Computed values

compound & space group & system & expt. & functional & remark & result \\
\hline
Mg4Se7O & R3 & - & - & DFT (PBEsol) & - & longitudinal speed of sound in a polycrystal 4.210 km/s; transverse speed of sound in a polycrystal 2.039 km/s; elastic Debye temperature 249.3 K \\
Sn$_5$O$_6$ & P2$_1$/c, no. 14 & Sn 3d XPS peak, reference: white tin, in space group 141 & - & r2SCAN meta-GGA & - & binding energy from the valence band top 485.42 eV; binding energy shift 0.52 eV; initial state part of the shift -0.94 eV; screening part of the shift 1.46 eV \\
HgBe4Se4Te & Imm2 & - & - & r2SCAN meta-GGA & - & volume 20.4 Å³ per atom \\
ordered Mg$_{0.25}$Cd$_{0.5}$Hg$_{0.25}$Te & P3m1, no. 156 & - & - & PET-OMat-S (machine-learned potential) & without LO-TO splitting & top optical phonon 243 cm⁻¹ \\
AlVPd2 & P4/mmm & - & - & HSE06 hybrid DFT & - & lowest optical phonon at the zone centre (negative if imaginary) 103.7 cm⁻¹ \\
LaP$_7$ & P2$_1$/c, no. 14 & - & - & HSE06 hybrid DFT & - & theoretical least direct gap 1.58 eV; theoretical band gap with spin-orbit coupling 1.44 eV \\
RbNaZnBr$_4$ & P2$_1$/m, no. 11 & - & - & r2SCAN+rVV10 & - & energy above hull 14 meV/atom; cohesive energy 2.90 eV/atom; density 3.78 g/cm³ \\
La$_3$Co$_2$Ni$_4$ & C2/m, no. 12 & Ba-on-La substitution (BaLa) (site 2 of 2), 1 out of 9 & - & HSE06 hybrid DFT & doubtful: the cell isn't fully relaxed & substitution energy 1.54 eV \\
Tl$_2$AgMnCl$_6$ & I4/m, no. 87 & - & - & r2SCAN+U+rVV10 & - & volume 24.8 Å³ per atom \\
hexagonal Mg(10$\bar{1}$0)/cubic TaC(100) & - & - & - & r2SCAN+rVV10 & - & work of separation 1.65 J/m²; shortest distance across 2.18 Å; contact potential -0.0230 eV \\
V$_2$Ru$_3$Pt$_3$ & Pmmm, no. 47 & - & - & r2SCAN meta-GGA & metallic, and in good metals electrons carry most of the heat & bulk over shear modulus 1.62; longitudinal sound speed 6.04 km/s; transverse sound speed 3.51 km/s; mean sound speed 3.90 km/s; Debye temperature 482 K; minimum lattice thermal conductivity 1.3 W/(m K) \\
K$_3$(B$_{12}$H$_{12}$)I & R$\bar{3}$m, no. 166 & - & - & r2SCAN meta-GGA & - & field gradient Vzz (K) -1.49 ×10²¹ V/m²; field gradient's asymmetry (K) 0.33; quadrupole coupling size (K) 2.17 MHz; highest NQR line (K) 1.10 MHz; field gradient Vzz (I) -3.94 ×10²¹ V/m²; field gradient's asymmetry (I) 0.00 \\
BaLaBiO4 & Imma & - & - & r2SCAN meta-GGA & - & mean Bader basin volume (Ba) 29.7 Å³; mean Bader basin volume (La) 19.5 Å³; mean Bader basin volume (Bi) 19.4 Å³; mean Bader basin volume (O) 17.9 Å³ \\
Ti$_2$SnN & R3m, no. 160 & - & - & r2SCAN meta-GGA & - & mean interband ε2 from 800 to 2500 nm 35 \\
Ca$_4$SnSe$_5$ & C2/m, no. 12 & - & Sn0.2Ca0.8Se (alloy, Fm-3m): band gap = 2.0 eV (film) & HSE06 hybrid DFT & - & theoretical least direct gap 2.80 eV; theoretical band gap with spin-orbit coupling 2.48 eV; theoretical least direct gap with spin-orbit coupling 2.79 eV \\
C$_9$H$_7$ClF$_3$NO$_4$S & P$\bar{1}$, no. 2 & - & - & r2SCAN+rVV10 & - & gap slope with pressure -172 meV/GPa; theoretical gap slope with log volume 2.03 eV; theoretical least direct gap slope with log volume 2.03 eV; hydrostatic bulk modulus 11.8 GPa \\